| Formula | Symmetry | System | Theory | Result | expt. |
|---|---|---|---|---|---|
| rock-salt rubidium bromide | - | Br vacancy diffusion, q=+1 | RPA+ on HSE06's orbitals | single-hop diffusion barrier at the shortest hop distance of 4.90 Å 0.68 eV | - |
| LiScPdGe | F-43m | - | r²SCAN | shortest Li–Ge bond length 2.71 Å; shortest Li–Sc bond length 2.71 Å; shortest Sc–Pd bond length 2.71 Å | - |
| Rh6In2C | Fm-3m | - | r²SCAN | C11 300 GPa; C12 185 GPa; C44 115 GPa | - |
| LaSbS2Br2 | P21/c | - | r²SCAN+rVV10 | mean atomic volume 28 Å^3/atom | volume 28.48 Å³/atom (diffraction) |
| BaP3 | C2/m | - | r²SCAN | ionisation energy of a hydrogen-like donor 39.2 meV; donor Bohr radius 12.9 Å; effective static dielectric constant seen by a point charge 14.3 | - |
| BiSc(BO3)2 | R-3 | Ni_Sc, growth conditions giving the lowest defect formation energy | r²SCAN with HSE06 band edges | formation energy for E_F in the middle of the band gap -0.30 eV | - |
| CuAu2Te4 | C2/m | (110) surface, 7.9 Å film | r²SCAN | vacuum work function 5.0 eV | - |
| Mo0.25Nb0.75Se2 | R3m | random alloy | r²SCAN+rVV10 | mean magnitude of m_s(Mo) inside atomic spheres 0.28 μ_B; mean magnitude of m_s(Nb) inside atomic spheres 0.27 μ_B | - |
| CaI2 | R-3m | S substituting for I, 1 in 24 | r²SCAN+D3(BJ) | calculated width of the largest electronic gap close to E_F 3.247 eV; calculated HOMO-LUMO energy gap ΔE_HL 0.674 eV | undoped CaI2 (P-3m1): band gap 6.0 eV |
| Cu5Mo4O12 | C2/m | - | r²SCAN | theoretical density 5.45 g/cm^3; energy above the convex hull of competing phases 115 meV per atom; E_coh per atom 5.09 eV/atom; D(E_F) 0.30 per eV per atom | - |
| Ca2Au3Sb | Fmmm | - | r²SCAN | interband ε_2 at 0.5 eV 26; interband ε_2 at 0.75 eV 18; interband ε_2 at 1 eV 26; interband ε_2 at 1.25 eV 30; interband ε_2 at 1.5 eV 24; interband ε_2 at 2 eV 16 | - |
| Hf3Ni7P4 | C2/m | - | r²SCAN | hafnium 5d occupation number per atom 3.3; centroid of the occupied Hf 5d PDOS (E_F = 0) -3.62 eV; nickel 3d occupation number per atom 8.8; centroid of the occupied Ni 3d PDOS (E_F = 0) -2.52 eV; phosphorus 3p occupation number per atom 3.9; centroid of the occupied P 3p PDOS (E_F = 0) -5.53 eV | - |
| Ag2InGaS4 | I-4 | (101) surface, ending in Ag over S and Ag, from the bulk band edges | HSE06 | surface electron affinity 4.4 eV | - |
| CaRhGa3 | I4mm | - | r²SCAN | formation energy from the elements -0.6 eV/atom | - |
| CuBe2GaS4 | I-42m | (110) face, CuGaS2 termination above Be2S2, from the bulk band edges | r²SCAN | surface electron affinity 3.1 eV | - |
| CuHg2AlTe4 | Pmn21 | - | HSE06 + spin-orbit coupling | relaxation-time-normalized electrical conductivity of the undoped crystal parallel to the a axis at 900 K 0.024 ×10¹⁸ per Ω m s; conductivity-to-relaxation-time ratio (undoped, b direction, 600 K) 0.00091 ×10¹⁸ per Ω m s; conductivity-to-relaxation-time ratio (undoped, b direction, 900 K) 0.023 ×10¹⁸ per Ω m s; σ_cc/τ at zero doping and T = 600 K 0.0011 ×10¹⁸ per Ω m s; σ_cc/τ at zero doping and T = 900 K 0.029 ×10¹⁸ per Ω m s | - |